diamond cubic silicon, C on a lattice site complexed with an interstitial Cl atom; HSE06; total magnetic moment in charge state +1: 0 Bohr magnetons; total magnetic moment in charge state -1: 0 Bohr magnetons
MgTi4S8 (space group No. 12); r2SCAN; bulk modulus K: 56 GPa
Sn2S3Se (space group No. 156); r²SCAN+D3(BJ) (remark: doubtful: it relaxed to a cell whose proportions differ from the given one's by over 8%); N(E) within ~0.2 eV of E_F: 0.092 states/eV per atom
Cu4SiGeS6 (space group No. 8); PET-OMat-S (machine-learned potential); bulk modulus K: 74 GPa
FeSeO4 (space group Cmcm); r²SCAN+U shifted to the HSE06 gap; n (E ∥ a, λ = 589 nm): 1.92; refractive index along the b axis at 589 nm: 1.89; refractive index for 589 nm light polarised parallel to the c-axis: 1.92
bismuth telluroiodide (space group No. 11), Te vacancy; HSE06 (remark: further charges may be stable); transition level ε(0/2+) measured from the VBM: 0.58 eV; transition level ε(0/2+) measured down from the CBM: 1.15 eV; transition level ε(2-/0) measured from the VBM: 1.25 eV; transition level ε(2-/0) measured down from the CBM: 0.47 eV
Mn2OsSi (space group No. 216); PBEsol (remark: not the ground state); softest optical mode frequency at q = 0 (negative if unstable): 244.6 cm⁻¹
BaMnS2O8 (space group No. 150), neutral O vacancy (4-fold site), 36-atom simulation cell; LDA+U; net spin magnetisation per cell: 15 Bohr magnetons; largest single-site spin moment (m_max): 4.642 Bohr magnetons
CuSbAsTe (space group No. 166); r²SCAN+rVV10; closest Cu–Te contact distance: 2.56 Å; closest Sb–As contact distance: 2.69 Å
LuLaO2 (space group No. 166), neutral O vacancy, 28-atom cell, chemical potentials of the pure elements; r²SCAN+D3(BJ)-ATM; formation enthalpy: 6.8 eV
ZnNbN (space group No. 8); r2SCAN; magnetic moment per atom: 0.0 μ_B/atom
CsKMgSe2 (space group I-4m2); AM05; theoretical electronic band gap: 1.6 eV
Hg2SO4 (space group P2/c); optB86b-vdW; cell volume per atom: 17 Å^3/atom [expt.: volume 16.61 Å³/atom (diffraction)]
SnGeO3 (space group No. 148); r2SCAN; average Sn Bader charge: 1.46 e; average Ge Bader charge: 2.48 e; average O Bader charge: -1.31 e
mercuric oxide (space group No. 154), conduction-band electrons; r²SCAN + spin-orbit coupling; Seebeck coefficient at 600 K and a carrier concentration of 1e+18 cm⁻³: -649 μV K⁻¹; Seebeck coefficient at 600 K and a carrier concentration of 1e+19 cm⁻³: -451 μV K⁻¹; Seebeck coefficient at 600 K and a carrier concentration of 1e+20 cm⁻³: -252 μV K⁻¹; Seebeck coefficient at 600 K and a carrier concentration of 1e+21 cm⁻³: -67 μV K⁻¹
γ-Mg2GeO4 (111)/hexagonal WSe2 (0001) stack; r²SCAN+rVV10; work of separation: 0.48 J m⁻²; minimum interfacial distance: 2.97 Å; potential step due to the interface dipole: 0.51 eV